First-principles data

When orthorhombic WKRb2O3F3 (space group Fmm2) is calculated with r²SCAN, the density ρ is 4.61 g cm⁻³ and the atomization energy per atom is 4.82 eV per atom.
We ran r2SCAN+U on tetragonal TiUBa2O6 (space group I4/mmm) and found that its average volume per atom is 15 Å^3/atom.
We ran PBE+D3(BJ) on a sheet of SnSSe (space group C2/m) (2 layers) and found that its energy of cleavage is 0.3 J/m^2.
When hexagonal SnAuAc (space group P63mc) is calculated with r²SCAN, the average volume per atom is 29 Å^3/atom.
Measurements on AgFeO2 (R-3m) find a volume of 12.39 Å³/atom (diffraction). We ran r2SCAN+U on delafossite AgFeO2 (space group R-3m) and found that its average volume per atom is 12 Å^3/atom.
In the lab, MgAg (Pm-3m) shows a bulk modulus of 65.5 GPa (beta', single crystal, 300 K, from single-crystal elastic constants). We ran PBEsol on B2 MgAg (space group Pm-3m) and found that its B_0 is 73 GPa.
We ran HSE06 on tetragonal Zn3SiAs2Te2 (space group P-4m2) and found that its computed minimum direct energy gap is 0.92 eV.
When monoclinic SnRb2Cl4 (space group C2/m) is calculated with r2SCAN+rVV10 (remark: without LO-TO splitting), the highest Γ-point phonon frequency is 209 1/cm.
When copper molybdate-III is calculated with r²SCAN, the density ρ is 5.56 g cm⁻³, the energy above the convex hull of competing phases is -7 meV/atom and the atomization energy per atom is 5.13 eV per atom.
We ran r²SCAN on phenakite-type beryllium phosphorus nitride and found that its electronic part of the relative permittivity (ε_el) is 4.21, its lowest optic-mode frequency ω_opt,min is 200 1/cm, its highest Γ-point phonon frequency including LO–TO splitting is 1243 1/cm and its dielectric factor 1/ε∞ − 1/ε0 in the Fröhlich coupling is 0.116.
We ran r2SCAN+rVV10 on monoclinic AgSb2Se3Cl (space group C2/m) and found that its magnetic moment per atom is 0.0 μB/atom.
We ran EAM (force field) on B2 cobalt aluminide (space group Pm-3m) (+1.5% strain applied along the [110] axis) and found that its lowest zone-centre optic mode frequency (negative when imaginary) is 351.7 1/cm.
We ran PET-OMAD-S (machine-learned potential) on trigonal ordered Cd0.5Zn0.5O (space group P3m1) (remark: without LO-TO splitting) and found that its highest Γ-point phonon frequency is 532 1/cm.
Experimentally, BaO (Fm-3m) has a bulk modulus of 68.5 GPa. We ran LDA on rock-salt barium oxide and found that its B_0 is 86 GPa.
When trigonal Ta2BBr2 (space group P-3m1) is calculated with r2SCAN+rVV10, from the Fermi surface, the average unscreened plasma frequency is 3.96 eV.
When tetragonal TaGeSi (space group I4mm) is calculated with PBEsol, the D(E) averaged from about 0.2 eV below to about 0.2 eV above E_F is 0.274 states/eV per atom, the average Fermi velocity is 7.747 10⁵ m/s, the polarization-averaged intraband plasma energy is 5.673 eV, the Drude plasma frequency for light polarized in the basal plane is 6.039 eV, the bare c-axis plasma frequency ω_p,c is 4.859 eV and the orientation-averaged ρλ product is 13.08 10⁻¹⁶ Ω m².